Simulation summary

| formula | space group | system | method | mean atomic volume [Å3/atom] | lab value |
|---|---|---|---|---|---|
| TaAuAl | P6₃/mmc | - | HSE12 | 17 | - |
| (SOF3)(BF4) | R3m | - | HSE06+D3 | 13 | - |
| KGaTe | Imma | - | r2SCAN meta-GGA | 33 | - |
| Ni₂ZrGa | P6₃/mmc | - | r2SCAN meta-GGA | 14 | Ni2ZrGa (Fm-3m): volume = 14.21 Å³/atom (diffraction) |
| α-Hg | - | - | HSE03 | 28 | volume = 23.35 Å³/atom (diffraction) |
| CaCu₅Si | P4/mmm | - | r2SCAN meta-GGA | 15 | - |
| La₅Al₂As | I4/mcm | - | r2SCAN meta-GGA | 30 | - |
| NaSbTe₂ | R3m | - | OFR2 | 31 | - |
| BeTe | F4̄3m | - | HSE06+D3 | 21 | - |
| Ca₄ZrPd₅ | P4/mmm | - | DFT (PBEsol) | 20 | - |
| LiY₂VN₄ | C2 | spin polarisation off | r2SCAN meta-GGA | 13 | - |
| Nb8Fe | I4/mmm | - | MACE-MPA-0 (machine-learned potential) | 17 | - |
| CuAl8 | I4/mmm | +2% biaxial strain in the (001) plane | EAM (force field) | 15 | - |
| AlP | P4₂/mnm | - | PET-OMAD-S (machine-learned potential) | 21 | - |
| Ta₆CrMo₅ | Immm | under biaxial strain of -1.5% in the (010) plane | DFT (PBEsol) | 16 | - |
| ordered In₀.₂₅Ga₀.₇₅As₀.₅Sb₀.₅ | Pm | - | DFT-LDA | 26 | - |
| FePt2Co6 | C2/m | - | DFT (PBEsol) | 12 | - |
| ordered Cd₀.₂₅Hg₀.₇₅S₀.₂₅Te₀.₇₅ | Amm2 | - | PET-OMat-S (machine-learned potential) | 34 | - |
| Si₃C | R3m | at 5 GPa | DFT-LDA | 14 | - |
| ordered PbZnS₀.₅Se₁.₅ | R3m | - | MACE-MPA-0 (machine-learned potential) | 29 | - |
| Zr₃ScAg₄ | I4mm | - | SOGGA11 | 21 | - |
| La₂Y | R3̄m | - | r2SCAN meta-GGA | 37 | - |
| SnNbF₆ | P1̄ | - | HSE06+D3 | 17 | - |
| Mo₇(AsF₆)F₄₂ | Immm | - | HSE06+D3 | 18 | - |
| Ag4GeO5 | I4 | - | r2SCAN meta-GGA | 13 | - |
| WRe3Ir2Al4 | P4mm | - | r2SCAN meta-GGA | 14 | - |
| NbMoPd | P4/nmm | under biaxial strain of -1% in the (001) plane | TM | 16 | - |
| AlB₃N₄ | P4̄3m | uniaxial [111] strain of -3% | DFT-LDA | 7 | - |
| WPd₃ | I4/mmm | at 10 GPa | HSE06 hybrid DFT | 14 | - |
| MgHgZnSe₃ | Cm | - | DFT (PBEsol) | 26 | - |
| PdP2 | C2/c | - | r2SCAN meta-GGA | 17 | - |
| SrScIn | P4/nmm | - | DFT-LDA | 30 | - |